DFT results

[LDA] C4H10N2O4 [Pccn], -2% biaxial strain in the (010) plane: calculated E_gap = 5.12 eV
[r²SCAN] defect stannite ZnGa2Se4: calculated E_gap = 1.60 eV; vs experiment: band gap 2.44 eV (defective stannite, single crystal, 0 K, temperature-dependent optical absorption)
[mBJ] PbSrTi2O6 [P4/mmm, no. 123]: calculated E_gap = 2.62 eV; vs experiment: Pb0.5Sr0.5TiO3 (alloy): optical gap 3.55 eV (film)
[GW (G₀W₀@HSE06)] ordered Ga0.5Al0.5N [P2/m, no. 10]: calculated E_gap = 3.62 eV
[r²SCAN] LaInAl [Pnma, no. 62]: calculated E_gap = 0.00 eV
[HSE] BaGeSiO5 [Pna2_1, no. 33]: calculated E_gap = 5.81 eV
[HSE] BaPdIrO6 [P312, no. 149]: calculated E_gap = 1.80 eV
[HSE] Ca2MgF6 [P4_2/mnm, no. 136]: calculated E_gap = 9.04 eV
[AM05] LiTiIrSi [F-43m, no. 216]: calculated E_gap = 0.94 eV
[LDA] Bi4SnS4 [C2/m, no. 12]: calculated E_gap = 0.00 eV
[HISS] NpO2F2 [R-3m, no. 166], +3% uniaxial strain along [11-20], other dimensions held: calculated E_gap = 5.42 eV
[HSE] WMo2O6 [P4_2/mnm, no. 136]: calculated E_gap = 1.14 eV
[HSE] WSe3O12 [C2], -2% uniaxial strain along [001]: calculated E_gap = 1.73 eV
[HSE] Mn2InO4 [I4_1/amd, no. 141]: calculated E_gap = 0.00 eV
[EV93] Pt2NiCu9 [P-3m1, no. 164], (0001)-oriented surface, 18.8 Å film: calculated E_gap = 0.00 eV
[DD-RSH-CAM with spin-orbit coupling] wurtzite-stannite Cu2HgGeS4: calculated E_gap = 1.58 eV; vs experiment: band gap 1.6 eV (high-temperature orthorhombic)